DFT results

[DFT-r2SCAN] HfNbCoSi2 (No. 12): normalized volume derivative of the magnetic moment, (V/M)(dM/dV) = 3.51, modulus of hydrostatic compression = 188 GPa
[r2SCAN+U] CuNiCrO4 (Imma): normalized volume derivative of the magnetic moment, (V/M)(dM/dV) = 0.45, modulus of hydrostatic compression = 188 GPa
[DFT-r2SCAN] FeSi2 (iron disilicide) (No. 123): normalized volume derivative of the magnetic moment, (V/M)(dM/dV) = 5.84, modulus of hydrostatic compression = 193 GPa [expt.: bulk modulus = 182 GPa (α)]
[DFT-r2SCAN] monoclinic iron germanide: normalized volume derivative of the magnetic moment, (V/M)(dM/dV) = 1.02, modulus of hydrostatic compression = 111 GPa [expt.: FeGe (cubic B20, P213): bulk modulus = 130 GPa (295 K, high-pressure synchrotron powder diffraction)]
[DFT-r2SCAN] TiFe6Al5 (No. 12): normalized volume derivative of the magnetic moment, (V/M)(dM/dV) = 3.20, modulus of hydrostatic compression = 133 GPa
[DFT-r2SCAN] Sc6CoP2 (P-62m): normalized volume derivative of the magnetic moment, (V/M)(dM/dV) = 0.59, modulus of hydrostatic compression = 90.4 GPa
[DFT-r2SCAN] Sc2CuGe (No. 11): normalized volume derivative of the magnetic moment, (V/M)(dM/dV) = 0.28, modulus of hydrostatic compression = 93.1 GPa
[DFT-r2SCAN] CrPd5S (No. 123): normalized volume derivative of the magnetic moment, (V/M)(dM/dV) = 0.36, modulus of hydrostatic compression = 157 GPa